First-principles data

compound & symmetry & system & method & computed smallest direct gap [eV] & measured \\
\hline
CdAs$_{2}$O$_{6}$ (cadmium metaarsenate) & P$\bar{3}$1m, trigonal & +1.5% uniaxial strain along [0001] & HSE06@PBE & 4.275 & - \\
vacancy-ordered double perovskite cesium titanium(IV) chloride & - & - & PBE0 & 4.364 & - \\
c-boron monophosphide & - & - & HSE06@PBE & 4.321 & BP (F-43m): smallest direct gap = 4.25 eV (film, photo- and electroreflectance) \\
wurtzite ZnS & P63mc & -3% uniaxial strain along [0001] & vdW-DF & 2.126 & unstrained ZnS (2H, P63mc): band gap = 3.91 eV (2 K, gap at Gamma) \\
Al$_{3}$AsP$_{2}$ & P3m1, trigonal & - & DFT (PBEsol) & 2.348 & - \\
rock-salt calcium monosulfide & Fm$\bar{3}$m, cubic & - & DFT (PBEsol) & 3.004 & smallest direct gap = 5.34 eV (NaCl structure, 2 K, at X) \\
diamond (carbon) & - & - & GW (G₀W₀@PBE) & 7.385 & smallest direct gap = 7.3 eV (diamond) \\
LiF (lithium fluoride) & - & - & HSE06 hybrid DFT & 11.60 & band gap = 14.2 eV \\